First-principles data

Calculations on orthorhombic YNi₃Si₂ in Imma with r²SCAN, from the optical spectrum yield a free-carrier plasma frequency ωp of 3.49 eV. Calculations on a ScCo contact to InGaAs₂(001) with r²SCAN with HSE06 band edges (remark: this method failed its lab check) yield a φBn of -0.33 eV and a φBp of 0.85 eV. Calculations on hexagonal RbBaSb in P6₃/mmc with r²SCAN, Reuss's bound at 300 K yield a BR (300 K, r2SCAN) of 21.3 GPa. Calculations on Tl5I5Br in C2/m with r²SCAN+rVV10 yield a density of states at the Fermi level with spin-orbit coupling of 0.39 per eV per atom. With r²SCAN, we obtain for the point defect Naᵢ in glassy Sc₂O₃ (average over sites) (remark: the same calculation in HSE06 failed its lab check; a learned potential made the glass) an ε(+/0) − Ev of 3.94 eV. Calculations on tetragonal CaGaAl in P4/nmm with r²SCAN yield a volume per atom of 22.1 A^3/atom. With r²SCAN+rVV10, we obtain for ML hafnium disulfide/dicalcium nitride (remark: the sheet didn't stay whole) an unrelaxed work of separation W_sep of 2.18 J/m^2, an interlayer spacing at the contact of 2.24 Å, a contact work function of 3.59 eV and an E_vac(with sheet) − E_vac(without sheet) of 1.36 eV. Calculations on N on O's site in Cd2BeO3 in Cmc21 (site 8b at 0.14 0.19 0.55, in the growth that favours it most) with r²SCAN with HSE06 band edges yield a formation energy with the Fermi level at midgap of 3.31 eV. Calculations on interstitial F at the C49-TiSi₂(021)/Si(110) interface (areal density 0.6 × 10¹⁴ cm⁻²) with r²SCAN (remark: another sort of site lies lower; an idealized interface; this method failed its lab check) yield a dopant-induced shift of the electron Schottky barrier of -0.05 eV. With r²SCAN, we obtain for orthorhombic NiAl₃ in Cmcm a per-atom electron population of the occupied Ni(3d) states of 8.9, an occupied Ni 3d band center relative to the Fermi level of -2.75 eV, a per-atom electron population of the occupied Al(3p) states of 2.2 and an occupied Al 3p band center relative to the Fermi level of -4.21 eV. Calculations on monoclinic Sc₅S₂ in C2/c with r²SCAN yield a volume-normalized absorption cross section of a small nanosphere in water (400–700 nm) of 24 μm²/μm³ and a volume-normalized absorption cross section of a small nanosphere in water (700–1350 nm) of 8.0 μm²/μm³. With r²SCAN + SOC, we obtain for orthorhombic TlHgAsS₃ in Cmce an undoped electrical conductivity over relaxation time at 900 K of 0.00070 ×10¹⁸ per Ω m s. With r²SCAN, we obtain for monoclinic Ta₄Cr₂Al₃C₃ in C2/c a mean atoms-in-molecules (AIM) basin volume for Ta of 14.7 Å3, a mean atoms-in-molecules (AIM) basin volume for Cr of 11.4 Å3, a mean atoms-in-molecules (AIM) basin volume for Al of 16.1 Å3 and a mean atoms-in-molecules (AIM) basin volume for C of 10.6 Å3. Calculations on FeB-type ZrGe with r²SCAN yield an area of the smallest commensurate cell on diamond(001) with at most 2% strain of 76 Å² and an epitaxial strain on diamond(001) (best simple lattice match) of 9.1 %. Experiment gives unstrained Mg3BN3 (P63/mmc) a volume of 12.46 Å³/atom (diffraction). Calculations on low-pressure Mg₃BN₃ (biaxial ε∥ = +0.75%, (0001) plane) with r²SCAN yield a volume per atom of 12.5 A^3/atom. Calculations on Mg2ZrPd3 in P-3m1 with r²SCAN yield a K0 of 117 GPa. Calculations on SrTiC in P4/nmm with r²SCAN yield a mass density of 3.14 g/cc, a decomposition energy (negative if stable) of 32 meV per atom, a cohesive energy Ec of 5.32 eV/atom and a density of states at the Fermi level of 0.35 per eV per atom. With r²SCAN shifted to the HSE06 gap, we obtain for monoclinic K₃ErY₂O₆ in C2/m (remark: 4f levels left out) a direct absorption onset at α = 1 μm⁻¹ of 5.87 eV, a calculated absorption onset energy minus bandgap of 0.25 eV, a direct absorption onset at α = 10 μm⁻¹ of 6.00 eV, a linear absorption coefficient (direct transitions, 589 nm) of 0.00 per μm and an ideal solar cell efficiency η (thickness L = 0.5 μm, direct absorption) of 0.0 %. Calculations on hexagonal Rh₆Sn₅B₂ in P6̄2m with r²SCAN yield an unscreened free-electron (Drude) plasma energy of 3.50 eV, a lowest principal unscreened plasma frequency of 3.34 eV, an opaque-surface solar absorptance α_sol of 47 %, a VLT (10 nm film) of 28 % and an average interband ε₂ between 800 and 2500 nm of 33. With r²SCAN + SOC, we obtain for p-type conduction in orthorhombic CuInTeS in I2₁2₁2₁ (remark: The undoped crystal's own electrons and holes change the coefficient by 10 μV/K or more up to 10¹⁸ per cm³ at 300 K, up to 10¹⁹ at 600 K and up to 10²⁰ at 900 K, and the second set's often at heavier doping and lower temperature too. Those values, of which some even have their sign reversed, hang on the gap, and on giving electrons and holes the same relaxation time. r2SCAN usually makes a gap too narrow. HSE06 gives these bands a gap of 0.71 eV) an absolute Seebeck coefficient S(T = 600 K) at doping level N = 1e+18 cm⁻³ of -87 μV K⁻¹, an absolute Seebeck coefficient S(T = 600 K) at doping level N = 1e+19 cm⁻³ of 255 μV K⁻¹, an absolute Seebeck coefficient S(T = 600 K) at doping level N = 1e+20 cm⁻³ of 233 μV K⁻¹ and an absolute Seebeck coefficient S(T = 600 K) at doping level N = 1e+21 cm⁻³ of 113 μV K⁻¹. Calculations on the point defect In_Cd in rhombohedral Cd₄ZnSe₅ in R3m (site 3a: 0 0 0.4) with DD-RSH-CAM yield an ε(+/0) − Ev of 2.06 eV and a donor ionization energy (+/0) of 0.02 eV. With HSE, we obtain for hexagonal RaGeTeO₆ in P6̄c2 a calculated minimum direct energy gap of 5.03 eV, a calculated energy gap including spin-orbit interaction of 4.61 eV and a calculated lowest direct energy gap with spin–orbit effects of 4.96 eV. Calculations on Cu2MnIn in Fm-3m with r²SCAN+D4 yield a μ_spin(Mn) of 3.95 μB. With r²SCAN+rVV10, we obtain for tetragonal GdSbSe in P4/nmm a density of states at the Fermi level with spin-orbit coupling of 0.016 per eV per atom.